Computed values

crystal & symmetry & case & theory & remark & result & experimental value \\
\hline
GaPBr & R-3m & - & r²SCAN+rVV10 shifted to the HSE06 gap & - & calculated absorption edge offset above E$_g$ 1.10 eV; photon energy at which the direct absorption coefficient reaches 10 μm⁻¹ 3.37 eV; direct absorption coefficient at 589 nm 0.16 per μm; ideal solar cell efficiency for a 0.5 μm thick absorber with direct absorption only 8.7 % & - \\
Rb$_2$NaRhCl$_6$ & P-3m1, trigonal & - & r²SCAN+rVV10 & - & electron band mass 1.60 m_e & - \\
AlTaO4 & C2/m & Ta vacancy & r²SCAN with HSE06 band edges & - & no. of unpaired electrons for defect charge -4 1; no. of unpaired electrons for defect charge -5 0.00 & - \\
LiNbO3-type ZnSnO3 & R3c & Al on Sn's site, in the growth that favours it most & r²SCAN with HSE06 band edges & - & formation energy with the Fermi level at midgap 1.75 eV & - \\
BaAg$_2$Ga & R-3m, rhombohedral & - & PET-OMAD-S (machine-learned potential) & - & lowest zone-centre optic mode frequency (negative when imaginary) 31.68 cm-1 & - \\
Mo2GaC MAX phase & P63/mmc & neutral C vacancy, C-rich & DFT-r2SCAN & - & energy of formation with atoms fixed at their unrelaxed positions 0.41 eV; change in total magnetic moment 0.0 μB & - \\
Y$_2$IrIn$_8$ & P4/mmm, tetragonal & (001) facet, top layer 2 In, then YIn & DFT-r2SCAN & - & workfunction 4.38 eV & - \\
In$_4$AlP$_3$SbAs & P1, triclinic & - & vdW-DF2 & - & calculated band gap 0.00 eV & - \\
amorphous niobium silicon oxide (Nb$_{0.58}$Si$_{0.42}$O$_{2.29}$) & - & - & r²SCAN+rVV10 & a learned potential made the glass; the cells have voids & dens. 3.37 g/cm³ & - \\
FePt3Zn2 & P4/mmm & - & DFT-PBEsol & - & calculated band gap 0.00 eV & - \\
monoclinic ZrO2 & P21/c & Ca on Zr's site next to Sr on Zr's site & DFT-HSE06 & - & metastable transition level ε(3−/4−) measured from the VBM 1.70 eV; metastable transition level ε(3−/4−) measured down from the CBM 3.50 eV & - \\
YCr$_6$P$_4$ & P-6m2, hexagonal & - & DFT-r2SCAN & - & ρλ along the worst axis 58.4 ×10⁻¹⁶ Ω m² & - \\
C$_9$H$_8$BrNO$_2$ & P-1, triclinic & at 6 GPa & rVV10 & doubtful & electron band mass 3.46 m_e & - \\
SrNiSn$_3$ & I4mm, tetragonal & dilute Se dopant & DFT-r2SCAN & it replaces Sn; with a chemical potential of -0.03 eV for the replaced atom & E$_{sol}$ relative to the pure solute element -1.15 eV & - \\
Ca$_2$TiO$_4$ & I4/mmm, tetragonal & valence-band holes & HSE06 with spin–orbit coupling & - & Seebeck coefficient at 300 K and a carrier concentration of 1e+18 cm⁻³ 621 μV K⁻¹; Seebeck coefficient at 300 K and a carrier concentration of 1e+19 cm⁻³ 424 μV K⁻¹; Seebeck coefficient at 300 K and a carrier concentration of 1e+20 cm⁻³ 233 μV K⁻¹; Seebeck coefficient at 300 K and a carrier concentration of 1e+21 cm⁻³ 84 μV K⁻¹ & - \\
MoO3 & Pc & electrons & HSE06 with spin–orbit coupling & - & maximum power factor divided by relaxation time at 300 K 7.8 ×10¹⁰ W/(m K² s); maximum power factor divided by relaxation time at 600 K 15 ×10¹⁰ W/(m K² s); maximum power factor divided by relaxation time at 900 K 20 ×10¹⁰ W/(m K² s) & - \\
zirconium trisulfide & P2$_1$/m, monoclinic & substitutional Sn on the Zr site, 1 in 8 & r²SCAN0 & - & calculated largest gap near E$_F$ 2.462 eV; calculated energy separation between the highest filled and lowest empty states 2.462 eV & undoped ZrS3 (P21/m): band gap = 2.0 eV (roughly, at an unstated temperature) \\
Mg4Ta2Ni3Pd3 & P4/mmm & on the lattice of Mg4Ta2Pd3Pt3 & DFT-r2SCAN & - & average nearest-neighbor distance 2.718 Å; average distance from the Ni site to its 12 nearest neighbors 2.824 Å & - \\
Sr2MgPd3As4 & P-4m2 & - & DFT-r2SCAN & - & 4d orbital population per Pd atom (occupied states) 9.3; occupied Pd 4d band centre relative to E$_F$ -3.36 eV; 4s orbital population per As atom (occupied states) 1.7; occupied As 4s band centre relative to E$_F$ -11.18 eV; 4p orbital population per As atom (occupied states) 4.0; occupied As 4p band centre relative to E$_F$ -3.32 eV & - \\
BiIn$_2$Se$_4$I & Pnma, orthorhombic & - & r²SCAN+rVV10 & - & splitting of the top two valence bands 0.00 eV & - \\
NbOsBi & F-43m, cubic & - & HSE12 & - & lowest zone-centre optic mode frequency (negative when imaginary) 169.6 cm-1 & - \\
ThCoSn & P-62m & double counting: fixed, bands: pbesol, kelvin: 600 & PBEsol+DMFT at 600 K with a fixed double counting & - & magnetic-ion share of the DMFT DOS at the gap edge where that share is smaller (0 if gapless or if a wide band sets the gap) 0.00 % & - \\
YSc$_2$MgO & P4/mmm, tetragonal & - & DFT-r2SCAN & - & shear modulus 57.5 GPa; Young's modulus of elasticity 140 GPa; Poisson's coefficient ν 0.22; mass per unit volume 3.73 g/cm³; bulk modulus of elasticity 83.0 GPa; universal anisotropy index A^U 0.45 & - \\
TiIr & Cmcm, orthorhombic & - & r²SCAN-L & doubtful: it includes the strain energy of another functional's geometry & formation energy -0.90 eV/atom & - \\